Calculated properties

hexagonal RbNiBr$_3$ (rubidium nickel tribromide) (P6$_3$/mmc); a test of r²SCAN+U+rVV10's magnetic order (no splitting calculated); mean altermagnetic spin-splitting energy calculated with the HSE06 hybrid functional 0.000 eV
rhombohedral yttrium oxyfluoride; PBEsol; V/N 12.8 Å³ per atom [experimental value: volume 13.10 Å³/atom (diffraction)]
tetragonal Li$_2$CP$_2$ (I4/mmm); PBEsol (remark: doubtful); hole conductivity effective mass (directional harmonic mean) 0.289 m₀
ScSiS (P4/nmm); PBEsol; bulk resistivity at room temperature 15.0 μΩ-cm